tetragonal Ta3VRu2 [P4/mmm] was studied in r²SCAN, where its interband part of Im ε(ω) at a photon energy of 3 eV equals 22 and its interband part of Im ε(ω) at a photon energy of 5 eV equals 15. Within r²SCAN, tetragonal Hf5Zn4In [P4/mmm] (remark: metallic, and in good metals electrons carry most of the heat) is found to have a bulk/shear modulus ratio of 2.71, a longitudinal sound velocity of 3.95 km/s, a speed of sound (transverse waves) of 1.96 km/s, an average sound speed v_avg of 2.20 km/s, a Θ_D of 249 K and a glass limit of κ_lat of 0.63 W/m·K. In the lab, In2O3 (Ia-3) shows a band gap of 2.95 eV (ceramic, diffuse reflectance). tetragonal In2O3 (indium sesquioxide) [P-421c] was studied in HSE06, where its calculated band gap equals 2.4 eV. Within r²SCAN, hexagonal Zr6FeAu2 [P-62m] is found to have a magnetization M of 0.0 μB per atom. trigonal NaCoTaS3 [P3m1] was studied in r²SCAN, where its V/N equals 18 Å³ per atom. hexagonal Ti3SiC2 (titanium carbosilicide) [P63/mmc] (at 300 K) was studied in r²SCAN, where its heat-carrier mean free path (median) equals 81 nm, its median group velocity v_g of the heat carriers equals 5.0 km/s and its median relaxation time of heat-carrying phonons equals 14 ps. A 2D form of tetragonal Hf2NbTe2 [I4/mmm] (3 layers) was studied in rev-vdW-DF2 (remark: doubtful), where its cleavage energy equals 0.5 J/m^2. Within r²SCAN, tetragonal Zn7Al [I4/mmm] is found to have a position of the reflectivity dip of 470 nm and a reflectance at the local minimum of the reflection spectrum of 72 %. Within r2SCAN with HSE06 band edges, Sr_Ba in monoclinic Ba5SrO6 [C2/m] (site 4g at 0 0.34 0, in the growth that favours it most) is found to have a formation energy (charge 0, Fermi level at VBM) of -0.05 eV. Within r²SCAN, rhombohedral Rb6TiF12 [R-3] is found to have a formation energy per atom of -2.8 eV per atom. Within r²SCAN, monoclinic GePb3C3Sn [Cm] is found to have a calculated band gap of 0.0 eV. I-4 ZnGa2Se4(100) on P63/mmc CuAlO2(10-10) was studied in r2SCAN+rVV10 with HSE06 band edges, where its ΔE_v (ZnGa2Se4 relative to CuAlO2) equals 0.02 eV and its ΔE_c (ZnGa2Se4 relative to CuAlO2) equals -1.06 eV. trigonal Ta6Au3N2 [P-31m] was studied in r²SCAN, where its magnetization M equals 0.0 μB per atom. Within r²SCAN, La3Au3Bi2Sb2 [I213] (temperature: 300) is found to have a phonon thermal conductivity κ_ph in the direction where it is highest, from the Boltzmann equation with r2SCAN at 300 K of 1.42 W/m·K, a r2SCAN-BTE orientationally averaged lattice thermal conductivity at 300 K in the isotopically pure limit of 1.43 W/m·K, a four-phonon scattering fraction for heat-carrying modes at 300 K from the Boltzmann transport equation with r2SCAN of 4.6 %, a phonon mean free path at which the normalized cumulative κ_L reaches 0.5 (BTE with r2SCAN, T = 300 K) of 51.7 nm, a κ_lat along the a axis at 300 K from the phonon Boltzmann equation in r2SCAN of 1.42 W/m·K and a κ_ph(300 K) parallel to b from the Peierls–Boltzmann equation at the r²SCAN level of 1.42 W/m·K. Within r²SCAN, tetragonal Ti5Co4In [P4/mmm] (remark: metallic, and in good metals electrons carry most of the heat) is found to have a bulk/shear modulus ratio of 1.94, a longitudinal sound velocity of 5.87 km/s, a speed of sound (transverse waves) of 3.24 km/s, an average sound speed v_avg of 3.61 km/s, a Θ_D of 441 K and a glass limit of κ_lat of 1.2 W/m·K. Within r²SCAN, cubic La12Fe6Bi [Im-3] is found to have a smallest iron–iron separation d_min of 2.24 Å, a first-neighbor distance r(La–Fe) of 2.86 Å and a first-neighbor distance r(La–Bi) of 3.76 Å. orthorhombic BiSbS2O2 [Cmcm] was studied in SOGGA (remark: doubtful: the cell and its end members may not have kept one structure), where its mixing enthalpy with respect to I4/mmm BiSO and I4/mmm SbSO equals -11.23 meV atom⁻¹. Within r²SCAN, monoclinic Ca3RuGa3 [C2/m] is found to have an interband part of Im ε(ω) at a photon energy of 3 eV of 8.2 and an interband part of Im ε(ω) at a photon energy of 5 eV of 5.2. tetragonal Ba3In2O6 [I4/mmm] was studied in G0W0@r2SCAN (with r2SCAN's spin-orbit coupling added), where its calculated smallest direct gap from G0W0 with spin-orbit coupling equals 3.08 eV and its calculated difference between the direct and fundamental band gaps (G0W0+SOC) equals 0.55 eV. In2Ga2BAs5 [I-4m2] was studied in r²SCAN, where its unit-cell parameter a equals 3.970 Å, its lattice parameter c equals 29.08 Å, its density ρ equals 5.466 g/cc, its average nearest-neighbor distance equals 2.416 Å and its shortest interatomic distance d_min equals 2.264 Å. Within r²SCAN, rhombohedral Ag6SbF12 [R-3] is found to have a lattice vibrational free energy at 50 K of 35 meV atom⁻¹, a lattice vibrational free energy at 100 K of 30 meV atom⁻¹, a lattice vibrational free energy at 200 K of 7 meV atom⁻¹, a lattice vibrational free energy at 298 K of -26 meV atom⁻¹, a lattice vibrational free energy at 600 K of -167 meV atom⁻¹ and a lattice vibrational free energy at 1000 K of -413 meV atom⁻¹. Within r2SCAN+U, orthorhombic Mg14MnCrO16 [Pmmm] (remark: has imaginary modes) is found to have a wavenumber of the most imaginary phonon mode of -64 cm⁻¹, a highest phonon frequency ω_max of 689 cm⁻¹ and a maximum ω_LO(Γ) of 688 cm⁻¹. Within r²SCAN, orthorhombic Y7Fe2Te2 [Imm2] is found to have an Y 4d PDOS per atom integrated over occupied states of 2.1, a DOS-weighted average of E − E_F over occupied Y 4d states of -1.49 eV, a Fe 3d PDOS per atom integrated over occupied states of 6.7, a DOS-weighted average of E − E_F over occupied Fe 3d states of -2.17 eV, a Te 5s PDOS per atom integrated over occupied states of 1.6 and a DOS-weighted average of E − E_F over occupied Te 5s states of -12.30 eV. tetragonal Rb2LaNb2O7Cl [P4/mmm] was studied in r²SCAN (remark: without LO-TO splitting), where its highest optical phonon frequency at Γ equals 930 cm⁻¹.